Formula & Symmetry & Case & Theory & Result & expt. \\
\hline
corundum-type indium sulphide & - & shear strain of +4.5% between the [0001] and [1$\bar{1}$00] directions & v2-sregTM & calculated E$_{g}$^dir 1.187 eV & unstrained In2S3 (β, I41/amd): smallest direct gap 2.0 eV (300 K, optical) \\
Zn$_{5}$Hg$_{2}$Se$_{7}$ & R3m & - & DFT (r2SCAN) & calculated E$_{g}$^dir 0.492 eV & - \\
Zn4SnSiO8 & F-43m & - & DD-r²SCANH & calculated E$_{g}$^dir 4.409 eV & - \\
9R-barium metagermanate & - & - & hybrid DFT (HSE06) & calculated E$_{g}$^dir 3.967 eV; G$_{H}$ 73.27 GPa; Hill-averaged Young's modulus 184.2 GPa; C11 231.0 GPa; C12 79.03 GPa; C13 47.45 GPa & - \\
MgS (magnesium sulphide) & P4$_{2}$/mnm & lattice parameters set to MgSe values & WC & calculated E$_{g}$^dir 2.594 eV & - \\
Cu$_{2}$HgGeSSe$_{3}$ & Cm & P = 2 GPa & hybrid DFT (HSE06) & calculated E$_{g}$^dir 0.752 eV & - \\
M-carbon (C) & C2/m & - & HSE06@PBE & calculated E$_{g}$^dir 5.633 eV & C (Fd-3m): smallest direct gap 7.06 eV (extrapolated to 0 K, by spectroscopic ellipsometry, on type IIa diamond, or 7.14 eV by another analysis of the spectra) \\
andalusite (Al$_{2}$SiO$_{5}$) & - & P = 16 GPa & r²SCAN0 & calculated E$_{g}$^dir 8.288 eV; median ħω of optical transitions 17.22 eV & Al2SiO5 (andalusite, Pnnm) at ambient pressure: band gap 9.2 eV (300 K, normal-incidence specular reflectance) \\
YInSe$_{2}$ & Amm2 & - & r²SCAN+SOC & calculated E$_{g}$^dir 0.310 eV & - \\
YAgSeS & P3m1 & (0001) plane strained biaxially by +0.5% & hybrid DFT (HSE06) & calculated E$_{g}$^dir 2.657 eV & - \\
RbGaF$_{3}$ & P$\bar{1}$ & - & MS0 & calculated E$_{g}$^dir 5.640 eV & - \\
ZnCd$_{2}$Se$_{3}$ & P3m1 & - & DFT (PBEsol) & calculated E$_{g}$^dir 0.540 eV & ZnCd2Se3 (alloy, P63mc): band gap 1.99 eV (295 K, photoluminescence) \\
C$_{18}$H$_{4}$F$_{4}$N$_{4}$S$_{4}$ & P$\bar{1}$ & P = 3 GPa & HSE06+D3 & calculated E$_{g}$^dir 2.140 eV; direction-averaged hole mass m$_{h}$ (harmonic mean) 1.372 mₑ & - \\
Ca$_{2}$SnTe$_{3}$ & Immm & uniaxially strained by +2% along [010] & DFT (r2SCAN) & calculated E$_{g}$^dir 1.452 eV & - \\
CdB$_{2}$ZrS$_{3}$O$_{3}$ & P1 & - & DFT (r2SCAN) & calculated E$_{g}$^dir 2.869 eV & - \\
CsLiHgTe2 & I-4m2 & - & hybrid DFT (HSE06) & calculated E$_{g}$^dir 1.510 eV & - \\
full-Heusler Sr$_{2}$AuBi & - & lattice parameters set to Sr$_{2}$AuSb values & DFT (r2SCAN) & calculated E$_{g}$^dir 0.803 eV & - \\
AlScIn$_{2}$N$_{4}$ & R$\bar{3}$m & - & hybrid DFT (HSE06) & calculated E$_{g}$^dir 2.917 eV & - \\
Pb$_{2}$HgSe$_{2}$Te & P$\bar{3}$m1 & - & rSCAN & calculated E$_{g}$^dir 0.988 eV & - \\
Zn$_{5}$Se$_{3}$Te$_{2}$ & R3m & - & DFT (r2SCAN) & calculated E$_{g}$^dir 1.038 eV & - \\
BaY2ZnSe5 & I4/mcm & - & HISS & calculated E$_{g}$^dir 1.736 eV & - \\
C$_{7}$H$_{10}$O$_{5}$ & P2$_{1}$ & - & DD-r²SCANH & calculated E$_{g}$^dir 9.317 eV & - \\
Mg3N2 & R-3c & (11-20) surface, 10.8 Å film & sX-LDA & calculated E$_{g}$^dir 0.991 eV & bulk Mg3N2 (Ia-3): band gap 2.8 eV \\
Na$_{3}$Sr$_{3}$AsSb$_{2}$ & P$\bar{6}$2m & P = 4.5 GPa & WC & calculated E$_{g}$^dir 1.032 eV & - \\
C$_{10}$H$_{6}$S$_{2}$ & P$\bar{1}$ & P = 2 GPa & HSE06+D3(BJ) & calculated E$_{g}$^dir 2.895 eV & - \\
CdSnGeZnO$_{4}$ & Pm & - & evGW0@r²SCAN & calculated E$_{g}$^dir 1.948 eV & - \\
Cs$_{4}$Ca$_{2}$Te$_{3}$S & Cm & shear strain of +3% between the [001] and [010] directions & DFT (r2SCAN) & calculated E$_{g}$^dir 2.982 eV & - \\
8H-carborundum & - & shear strain of +5.4% between the [11$\bar{2}$0] and [1$\bar{1}$00] directions & GW (G0W0@HSE06) & calculated E$_{g}$^dir 3.819 eV; median ħω of optical transitions 8.759 eV & unstrained SiC (cubic, F-43m): smallest direct gap 6.0 eV (300 K) \\
Sn$_{3}$P$_{4}$ & P$\bar{4}$3m & - & evGW0@r²SCAN & calculated E$_{g}$^dir 1.591 eV & - \\
GaAs (gallium(III) arsenide) & - & - & DFT (r2SCAN) & calculated E$_{g}$^dir 0.938 eV & band gap 1.43 eV (bulk) \\
C$_{5}$FeO$_{5}$ & C2/c & P = 6 GPa & HSE06+D3 & calculated E$_{g}$^dir 4.721 eV & - \\
zinc-blende magnesium selenide & - & +2.4% biaxial strain in (111), no Poisson relaxation & MVS & calculated E$_{g}$^dir 3.707 eV & unstrained MgSe (zinc blende, F-43m): band gap 4.05 eV (300 K) \\